Ba8SrPt4 in C2/m, #12 by r²SCAN -> electric field gradient Vzz at Sr -1.35 ×10²¹ V/m², EFG asymmetry (Sr) 0.37, unsigned quadrupole coupling constant (QCC) of Sr 9.99 MHz, highest-frequency Sr NQR line 1.65 MHz
Mg19TiO20 in Cmmm, #65 by r²SCAN -> shear modulus G 128 GPa, Young's modulus E 305 GPa
Nb5Ir7 in Pmm2, #25, +1.2% [010] uniaxial strain by CHGNet 0.3.0 (machine-learned potential) -> E_strain 0.673 meV/atom, axial stress under uniaxial loading (tensile positive) 0.963 GPa
Li2Ti3VO8 in P4332 by GGA-PBEsol (remark: not the ground state) -> total magnetic moment per atom 0.18 Bohr magnetons per atom
Sb2Te3(0001)/CaF2(111) heterostructure by r2SCAN+rVV10 with HSE06 band edges -> ΔEv (Sb2Te3 relative to CaF2) 4.82 eV, ΔEc (Sb2Te3 relative to CaF2) -4.46 eV
LaCuZnSi2 in I-4m2, #119 by r²SCAN -> shear modulus G 62.8 GPa, Young's modulus E 156 GPa, Poisson ratio 0.24, ρ_calc 6.08 g/cm^3, modulus of hydrostatic compression 101 GPa, Ranganathan–Ostoja-Starzewski anisotropy index 0.11
Y3InTe in P21/m by r2SCAN+rVV10 -> PDOS(EF) of yttrium 4d orbitals per eV per atom of Y 0.74, PDOS(EF) of indium 5s orbitals per eV per atom of In 0.005, PDOS(EF) of indium 5p orbitals per eV per atom of In 0.26, PDOS(EF) of tellurium 5s orbitals per eV per atom of Te 0.008, PDOS(EF) of tellurium 5p orbitals per eV per atom of Te 0.066
PtSnMoTe6 in P3m1 by HSE06 -> theoretical Eg 0.00 eV
wurtzite beryllium telluride by r²SCAN (remark: signs depend on the cell's orientation) -> second-order non-linear optical coefficient d33 14.9 pm/V, second-order non-linear optical coefficient d31 -2.39 pm/V
C6H18N2O10Te2V2 in P2_1/c, #14 by r2SCAN+U+rVV10 -> hull distance 162 meV/atom, ρ_calc 2.83 g/cm^3, formation energy with SOC -0.791 eV/atom
MnGa2Se4 (manganese selenogallate) in I-4, #82, (100) surface plane, top layer a half-occupied layer of Se, then MnGa2 by r²SCAN -> surface energy σ 0.54 J m-2
Ho2Pd2In in P4/mbm by r²SCAN -> shear modulus G 37.4 GPa, Young's modulus E 99.2 GPa, Poisson ratio 0.33, ρ_calc 10.2 g/cm^3, modulus of hydrostatic compression 95.9 GPa, Ranganathan–Ostoja-Starzewski anisotropy index 0.26
Sr3Y2UP6 in C2/m, at 600 K by r2SCAN+rVV10 -> size of cubic forces relative to harmonic forces in per cent for classical thermal motion 23, four-phonon scattering as a percentage of all scattering of heat-carrying phonons 8, off-diagonal contribution to lattice thermal conductivity in percent 5
BaIrGa2 in P6_3/mmc, #194 by BEEF-vdW (remark: doubtful: it includes the strain energy of another functional's geometry) -> ΔE relative to Cmcm 19.36 meV/atom
Rb2Ra2O3 in C2/m by r2SCAN+rVV10 shifted to the HSE06 gap -> static refractive index n(0) 1.94, optical dielectric constant 3.75, RI at 589 nm 2.10, long-wavelength birefringence 0.207, birefringence at a wavelength of 589 nm 0.267, direct absorption edge (α = 1 μm⁻¹) 2.31 eV
Sn2OF5 in C2/m by r²SCAN -> electron polaron coupling constant α 3.82, stabilisation energy of the electron polaron 156 meV, electron polaron effective mass 1.2 m_e, Fröhlich electron-phonon coupling parameter for holes 8.70, mean polar LO phonon energy 39 meV
Ga3In2Bi5 in I-4m2, +2.4% biaxial strain in the (100) plane by PET-OMat-S (machine-learned potential) -> volume 37.5 Å³ per atom
ordered InSe0.75S0.25 in Cm, #8, temperature: 300, bands: hse06, carriers: electrons, doping: 19 by strained cells' levels (r2SCAN, without spin-orbit coupling) -> electron deformation potential 3.7 eV
Hf6NiSb2 in P-62m, #189 by r²SCAN -> ⟨q_Bader⟩(Hf) 0.97 e, ⟨q_Bader⟩(Ni) -2.13 e, ⟨q_Bader⟩(Sb) -1.84 e
SrHgO2 in R-3m, #166 by r²SCAN -> root-mean-square displacement of strontium along the c axis at 298 K 0.103 angstrom, square root of the mean-square displacement (MSD) of Sr along an axis normal to c at 298 K 0.112 angstrom, root-mean-square displacement of mercury along the c axis at 298 K 0.089 angstrom, square root of the mean-square displacement (MSD) of Hg along an axis normal to c at 298 K 0.129 angstrom, root-mean-square displacement of oxygen along the c axis at 298 K 0.094 angstrom, square root of the mean-square displacement (MSD) of O along an axis normal to c at 298 K 0.134 angstrom
Ag2GaAlTe4 in I-4, #82 by r2SCAN with spin–orbit coupling -> undoped thermopower S at 600 K with relaxation time inversely proportional to the DOS -843 uV/K, undoped thermopower S at 900 K with relaxation time inversely proportional to the DOS -550 uV/K
RbLuMnSe3 in Cmcm, #63 by r2SCAN+rVV10 -> enthalpy of formation -1.63 eV/atom
LiO in P-6m2, (11-20) surface, 6.2 Å film by HSE12 -> theoretical Eg 4.21 eV; vs observed: bulk LiO (P63/mmc): optical gap 3.0 eV (powder, 295 K, UV/Vis diffuse reflectance)
TiGeO4 in I-4m2, #119, interstitial Ti diffusion, ion charge: 4, path: the easiest by r2SCAN on a learned potential's paths -> migration energy ΔEm 1.90 eV